{"formula": "trigonal CaLa2SbPo2", "sg": "P-3m1, no. 164", "xc": "r2SCAN+rVV10", "total magnetic moment per atom [Bohr magnetons per atom]": 0.00}
{"formula": "WC-type MoP", "xc": "r2SCAN, quasi-harmonic to first order", "average linear CTE at 300 K (r2SCAN) [ppm/°C]": 5.6, "mean α_L (r²SCAN, 300–1000 K) [ppm/°C]": 6.4, "r2SCAN-calculated mean Grüneisen constant at 300 K": 1.51, "thermal pressure coefficient αK_T at 300 K calculated with r²SCAN [MPa/K]": 3.71}
{"formula": "orthorhombic TlU2Se6", "sg": "Immm, no. 71", "xc": "r²SCAN", "remark": "the magnetic order is undecided", "total magnetic moment per atom [Bohr magnetons per atom]": 0.00}
{"formula": "monoclinic Sb2SiS4F4", "sg": "C2, no. 5", "xc": "r2SCAN+rVV10", "theoretical bandgap energy [eV]": 1.61}
{"formula": "TiRhAl2", "sg": "P4/mmm", "xc": "r²SCAN", "Debye characteristic temperature from elastic data [K]": 484.1}
{"formula": "cubic BN", "case": "at a pressure of 4 GPa", "xc": "non-SCC DFTB (tight binding)", "volume [Å³/atom]": 6.3, "experiment": "BN (F-43m) at ambient pressure: volume = 5.91 Å³/atom (diffraction)"}
{"formula": "tetragonal CoGa2", "sg": "P4/mmm, no. 123", "case": "(001) surface, slab thickness = 22.8 Å", "xc": "GGA-PBE", "⟨d_NN⟩ [Å]": 2.507, "film thickness (nucleus to nucleus) [Å]": 20.16, "smallest interatomic separation [Å]": 2.501}
{"formula": "cubic KMn2F6", "sg": "Fm-3m, no. 225", "xc": "r2SCAN+U", "highest magnetic moment on any atom [μB]": 3.87, "J_s [T]": 0.81, "spin polarization ratio at the Fermi energy (absolute value) [%]": 100, "ferromagnetic stabilization energy relative to the lowest competing magnetic order [meV per magnetic atom]": 17.9}